{"formula": "NbO", "sg": "Pm-3m", "xc": "r²SCAN+DMFT at 600 K, paramagnetic", "mass enhancement by DMFT": 1.11, "electronic heat capacity coefficient γ by DMFT, per formula unit [mJ/(mol K²)]": 2.2, "largest instantaneous local moment along one axis by DMFT [μB]": 1.56, "paramagnet's largest lasting local moment along one axis by DMFT [μB]": 0.10, "paramagnet's gap by DMFT [eV]": 0.0, "measured": "Sommerfeld coefficient 2.48 mJ/(mol K²) (ordered defect NaCl), band gap 0 eV (a metal, no gap)"}